{"formula": "CoSbS", "sg": "Pca21", "xc": "optB88-vdW+U", "calculated band gap [eV]": 0.7, "experimental value": "CoSbS (Pbca): band gap 0.62 eV (single crystal, 10 K, absorption edge in optical conductivity)"}
{"formula": "chalcopyrite-type CuPN2", "case": "(110)-oriented surface, outermost layer N, subsurface CuP, from the bulk band edges", "xc": "r2SCAN meta-GGA", "surface electron affinity [eV]": 3.2}
{"formula": "Pd9Mg2As", "sg": "P4/mmm", "xc": "r2SCAN meta-GGA", "field gradient Vzz (Mg) [×10²¹ V/m²]": 0.17, "field gradient's asymmetry (Mg)": 0.00, "quadrupole coupling size (Mg) [MHz]": 0.805, "highest NQR line (Mg) [MHz]": 0.241, "field gradient Vzz (As) [×10²¹ V/m²]": 1.10, "field gradient's asymmetry (As)": 0.00}
{"formula": "CrSiO2", "sg": "P2/c", "xc": "r2SCAN+U", "bulk modulus [GPa]": 152}